{"formula": "ZrTaRu2", "sg": "P4/mmm, No. 123", "case": "+2.4% uniaxial deformation along [100]", "xc": "r²SCAN", "c lattice constant [Å]": 6.468, "calculated density [g/cc]": 11.91, "average nearest-neighbor distance [Å]": 2.757, "min. Ru–1NN distance [Å]": 2.734, "maximum first-shell Ru–neighbour separation r_max [Å]": 3.393, "average transverse strain [%]": -1.117}
{"formula": "Ga2InAsSb2", "sg": "Imm2, No. 44", "case": "+1.5% uniaxial deformation along [001]", "xc": "N12", "theoretical band gap Eg [eV]": 0.0}
{"formula": "Zr5Ir2Bi2", "sg": "Cmce, No. 64", "case": "193Ir Mössbauer spectrum", "xc": "r²SCAN", "Ir isomer shift δ (vs. Ir metal) [mm/s]": 2.33}
{"formula": "Pb2STe", "sg": "R-3m", "case": "at 2 GPa", "xc": "LDA", "frequency of the lowest Γ-point optical mode (negative values denote imaginary frequencies) [1/cm]": 49.23}
{"formula": "Al3Sc(111)/SrHfO3(001) interface", "xc": "r2SCAN+rVV10", "metal–substrate distance [Å]": 1.58}
{"formula": "Mg2Rh5GaB2", "sg": "P4/mbm, No. 127", "case": "free holes", "xc": "r2SCAN + SOC", "remark": "The undoped crystal's own electrons and holes change the coefficient by 10 μV/K or more up to 10²¹ per cm³ at 300 K, up to 10²¹ at 600 K and up to 10²¹ at 900 K, and the second set's often at heavier doping and lower temperature too. Those values hang on the overlap, and on giving electrons and holes the same relaxation time. r2SCAN can close a real gap", "Seebeck coefficient at 900 K and a carrier concentration of 1e+18 cm⁻³ [μV K⁻¹]": 25, "Seebeck coefficient at 900 K and a carrier concentration of 1e+19 cm⁻³ [μV K⁻¹]": 25, "Seebeck coefficient at 900 K and a carrier concentration of 1e+20 cm⁻³ [μV K⁻¹]": 25, "Seebeck coefficient at 900 K and a carrier concentration of 1e+21 cm⁻³ [μV K⁻¹]": 22}
{"formula": "Ga2AlBN4", "sg": "P-42m, No. 111", "xc": "PET-OMAD-S (machine-learned potential)", "frequency of the lowest Γ-point optical mode (negative values denote imaginary frequencies) [1/cm]": 191.5, "orientation-averaged phonon thermal conductivity at 300 K [W/m-K]": 79.16, "phonon thermal conductivity perpendicular to the c-axis at 300 K [W/m-K]": 85.53, "lattice thermal conductivity in the c direction at 300 K [W/m-K]": 66.41, "average lattice thermal conductivity of the isotopically pure crystal at 300 K [W/m-K]": 86.17}
{"formula": "ordered CdSe0.2S0.8", "sg": "R3m, No. 160", "xc": "r2SCAN+rVV10", "me* [m_e]": 0.15}
{"formula": "Pd2CoNiGe2", "sg": "P-4m2, No. 115", "xc": "MACE-MPA-0 (machine-learned potential)", "VRH shear modulus G [GPa]": 38.68, "Hill Young's modulus EH [GPa]": 107.1, "elastic stiffness constant C11 [GPa]": 178.1, "elastic stiffness constant C12 [GPa]": 152.8, "elastic stiffness constant C13 [GPa]": 121.4, "elastic stiffness constant C33 [GPa]": 250.0}
{"formula": "Bi2SnTe4", "sg": "R-3m", "xc": "G0W0@HSE06 with spin-orbit coupling", "signed inversion gap at the G0W0 level (negative when bands are inverted) [eV]": -0.12, "G0W0 class margin [eV]": 0.12, "lasting inversion energy E_inv at the G_0W_0 level [eV]": -0.12}
{"formula": "Sn3InO", "sg": "Pm-3m, No. 221", "xc": "r2SCAN+D3(BJ)", "V/N [Å³/atom]": 23}
{"formula": "Rb2Zn3(SeO3)4", "sg": "P2_1/c, No. 14", "xc": "PBE0", "ΔHf [eV per atom]": -1.3}
{"formula": "C15 HfV2", "sg": "Fd-3m, No. 227", "xc": "GGA-PBEsol", "V/N [Å³/atom]": 16, "observed": "volume 16.80 Å³/atom (diffraction)"}
{"formula": "SrSiO3", "sg": "P2_12_12_1, No. 19", "xc": "r²SCAN", "frequency of the lowest Γ-point optical mode (negative values denote imaginary frequencies) [1/cm]": 54.30, "average ε∞": 2.746, "isotropically averaged refractive index n(λ → ∞)": 1.657, "observed": "SrSiO3 (monoclinic): refractive index 1.637 (at 589 nm, larger of two listed indices)"}
{"formula": "Zr2CrNi9", "sg": "P4/mmm", "xc": "r²SCAN", "L* (CIELAB colour)": 83, "CIE a*": 1, "CIELAB b*": 0.00, "colour coordinate C* (CIELAB)": 1}
{"formula": "C5H3NOS", "sg": "P2_1/c, No. 14", "xc": "r2SCAN+rVV10", "average Bader charge of C [e]": 0.26, "average Bader charge of H [e]": 0.30, "average Bader charge of O [e]": -1.22, "average Bader charge of N [e]": -1.32, "average Bader charge of S [e]": 0.36}